When CrTi3Te8 (space group R-3m) is calculated with r²SCAN+rVV10, the bulk modulus B$_{0}$ is 29 GPa. We ran r²SCAN on monoclinic Cd$_{2}$InGaGe$_{2}$N$_{6}$ (space group P2$_{1}$) and found that its bulk modulus B$_{0}$ is 163 GPa. When MgBe2ZnSe4 (space group P-42m) is calculated with PET-OMat-S (machine-learned potential), the bulk modulus B$_{0}$ is 60 GPa. When rhombohedral Co$_{2}$AuSi$_{4}$ (space group R-3m) is calculated with r²SCAN, the bulk modulus B$_{0}$ is 162 GPa. When orthorhombic BaPdTe$_{2}$ (space group Cmcm) is calculated with r²SCAN, the bulk modulus B$_{0}$ is 30 GPa. When tetragonal MgNb$_{2}$Co$_{2}$ (space group P4/mbm) is calculated with r²SCAN, the bulk modulus B$_{0}$ is 147 GPa. Experimentally, CuInS2 (I-42d) has a bulk modulus of 75 GPa. When CuInS2 (space group P3m1) is calculated with r²SCAN, the bulk modulus B$_{0}$ is 68 GPa. Measurements on Na3As (α, P63/mmc) find a bulk modulus of 24.5 GPa. We ran WC on cubic Na$_{3}$As (sodium arsenide) (space group Pm-3m) and found that its bulk modulus B$_{0}$ is 12 GPa. When monoclinic La$_{4}$BiTe$_{2}$Se (space group P2/m) is calculated with r²SCAN+rVV10, the bulk modulus B$_{0}$ is 61 GPa. We ran r²SCAN on orthorhombic La$_{3}$MgPt$_{2}$AuIn$_{2}$ (space group Amm2) and found that its bulk modulus B$_{0}$ is 82 GPa. We ran optPBE-vdW on hexagonal YTeH (space group P6$_{3}$/mmc) and found that its bulk modulus B$_{0}$ is 68 GPa. We ran r²SCAN on monoclinic CaMn$_{2}$N$_{3}$ (space group P2/c) and found that its bulk modulus B$_{0}$ is 128 GPa. We ran r²SCAN on tetragonal PdAgAu$_{6}$ (space group P4/mmm) and found that its bulk modulus B$_{0}$ is 151 GPa. We ran SevenNet-0 (machine-learned potential) on tetragonal Y$_{4}$P$_{3}$Se (space group I4/mmm) and found that its bulk modulus B$_{0}$ is 86 GPa. When tetragonal Mg$_{5}$SeS$_{4}$ (space group I4/mmm) is calculated with r²SCAN, the bulk modulus B$_{0}$ is 76 GPa. When rhombohedral Mn$_{3}$Ge$_{2}$Sb$_{8}$ (space group R-3) is calculated with r²SCAN, the bulk modulus B$_{0}$ is 49 GPa.